- ZnTa<sub>2</sub>O<sub>6</sub> in P-3: DFT-HSE06 static relative permittivity 35.6; vs experiment: ZnTa2O6 (Pbcn): static permittivity 38 (ceramic, 298 K)
- t-LaNbO<sub>4</sub>: DFT-r2SCAN static relative permittivity 16.8; vs experiment: LaNbO4 (C2/c): static permittivity 19.3 (ceramic, at microwave frequency)
- ZnGaON in Pmc2<sub>1</sub>: DFT-r2SCAN static relative permittivity 10.4
- chalcopyrite AgAlSe<sub>2</sub>, uniaxial strain ε = -1% along [001]: DFT-r2SCAN static relative permittivity 8.5
- Rb<sub>4</sub>NaLu<sub>3</sub>Ta<sub>2</sub>O<sub>12</sub> in C2: r2SCANh static relative permittivity 14.4
- La<sub>4</sub>Ti<sub>3</sub>O<sub>12</sub> in R-3: DFT-PBEsol static relative permittivity 58.4
- MgHfIrTl in F-43m, constrained to the MgHfIrAl lattice: DFT-PBEsol (remark: doubtful) static relative permittivity 28.8
- Ag<sub>2</sub>GeTe<sub>3</sub> in Cmc2<sub>1</sub>: r2SCAN and r2SCAN+rVV10 static relative permittivity 15.6
- ErYAl<sub>2</sub>O<sub>6</sub> in Pmc2<sub>1</sub>: DFT-r2SCAN static relative permittivity 16.2
- LaLuO<sub>3</sub> in P-6m2: r2SCAN+D3(BJ) static relative permittivity 13.2; vs experiment: LaLuO3 (perovskite, Pnma): static permittivity 22 (single crystal)
- Al<sub>2</sub>TeSe<sub>2</sub> in I4<sub>1</sub>md: r2SCAN and r2SCAN+rVV10 static relative permittivity 7.7
- ScAl<sub>3</sub>N<sub>4</sub> in R3m, +1.5% equibiaxial strain in (0001), other strain components zero: DFT-r2SCAN static relative permittivity 9.8; vs experiment: Sc0.25Al0.75N (alloy, wurtzite, P63mc): static permittivity 22 (film, along c, 300 K, capacitance-voltage)
- YLuO<sub>3</sub> in Pnma, biaxially strained by +4.5% in the (001) plane: DFT-r2SCAN static relative permittivity 34.0
- Ba<sub>2</sub>BiNbO<sub>6</sub> in C2/m, uniaxial strain ε = +0.8% along [001]: DFT-PBEsol static relative permittivity 153.4
- CaLaCuSe<sub>3</sub> in Cmcm: r2SCAN and r2SCAN+rVV10 static relative permittivity 15.2
- MgHgS<sub>2</sub> in R-3m, +1% equibiaxial strain in (0001), other strain components zero: DFT-PBEsol static relative permittivity 8.7
- RbCuCl<sub>3</sub> in C2/c: r2SCAN+rVV10 and HSE06 static relative permittivity 7.1
- Tl<sub>3</sub>BS<sub>3</sub> in P2<sub>1</sub>/m: DFT-r2SCAN static relative permittivity 23.8
- BaO6SnW in P312, in the unit cell of SrSnWO6: DFT-r2SCAN static relative permittivity 14.3
- MgCu2SiTe4 in I-42m, #121: DFT-PBEsol (remark: doubtful) static relative permittivity 12.8
- Ni<sub>3</sub>Sb<sub>4</sub>O<sub>6</sub>F<sub>6</sub> in I-43m: r2SCAN+U and HSE06 (remark: has imaginary modes) static relative permittivity 10.5
- Mg<sub>2</sub>Cd<sub>3</sub>SSe<sub>4</sub> in R3m, biaxially strained by +1.5% in the (0001) plane: DFT-PBEsol (remark: doubtful) static relative permittivity 9.5
- Sn<sub>3</sub>Si<sub>2</sub>GeN<sub>8</sub> in Cm, external pressure of 10 GPa: DFT-PBEsol static relative permittivity 17.5
- chalcopyrite-type ZnSiP<sub>2</sub>: DFT-r2SCAN static relative permittivity 11.2; vs experiment: static permittivity 11.52 (average over crystal directions)
- cuprite Cu<sub>2</sub>O: DFT-HSE06 static relative permittivity 7.1; vs experiment: static permittivity 7.6
- rhombohedral LiNbO<sub>3</sub> in R3c, biaxially strained by +2% in the (0001) plane: DFT-PBEsol static relative permittivity 43.1; vs experiment: unstrained LiNbO3 (R3c): static permittivity 28 (single crystal, along polar axis)
- ZnSiO<sub>3</sub> in R3c: r2SCAN+D3(BJ) static relative permittivity 25.2
- BaAgInTe<sub>3</sub> in P2<sub>1</sub>/m: r2SCAN and r2SCAN+rVV10 static relative permittivity 13.2
- K<sub>2</sub>Li<sub>2</sub>SeTe in P4mm, uniaxial strain ε = +2.4% along [110]: r2SCAN+D3(BJ) static relative permittivity 8.0
- GaAlP<sub>2</sub>S<sub>8</sub> in P222: r2SCAN and r2SCAN+rVV10 static relative permittivity 5.2
- double perovskite Sr<sub>2</sub>CdTeO<sub>6</sub>: DFT-r2SCAN static relative permittivity 13.7
- AgCuPO<sub>4</sub> in P2<sub>1</sub>/c: r2SCAN and HSE06 static relative permittivity 9.4